DFT results

ZnBa₂Si₂O₇ (space group C2/c) by revPBE+D3 => static dielectric constant 9.8 [experimental value: static permittivity 8.09 (polycrystal, microwave measurement at 12.5 GHz)]
Ca2ZrVO6 (space group P21/c) by r2SCAN+U and HSE06 => static dielectric constant 62.4
MnTi2O6 (space group P42/mnm) by PBEsol+U => static dielectric constant 68.7
ordered RbKSe₀.₅S₀.₅ (space group Pmn2₁), +1% (010) biaxial strain, out-of-plane dimension fixed by r²SCAN => static dielectric constant 8.4
ilmenite-type MgSnO3 (space group R-3) by PBE0 => static dielectric constant 10.0 [experimental value: MgSnO3 (phase not stated): static permittivity 33 (ceramic, 293 K, at 1 MHz)]
FeMnF₅ (space group C2/c) by r2SCAN+U and HSE06 => static dielectric constant 11.8
BaV(BO3)2 (space group R-3) by r2SCAN+U and HSE06 => static dielectric constant 15.4
MnTiO4 (space group P21/c) by r2SCAN+U and HSE06 => static dielectric constant 49.6
Sc₄YLa₃S₁₂ (space group Pm) by r²SCAN => static dielectric constant 21.4
Ti₄La₄PbO₁₅ (space group P3̄c1) by PBEsol => static dielectric constant 95.1
MoNa₄O₂N₂ (space group P1̄) by r²SCAN => static dielectric constant 6.8
lithium triniobate (space group P2₁/c) by r²SCAN => static dielectric constant 34.4 [experimental value: static permittivity 34 (ceramic, at microwave frequency)]
YLaKRbO₄ (space group P2/m) by LDA => static dielectric constant 16.1
K₂CoCr₄O₁₄·2H₂O (space group P1̄) by r2SCAN+U and HSE06 => static dielectric constant 6.3
potassium orthonitrate (space group Pnma) by r²SCAN => static dielectric constant 6.9
ordered Cd₀.₅Zn₀.₅S (space group Cm) by r²SCAN => static dielectric constant 9.0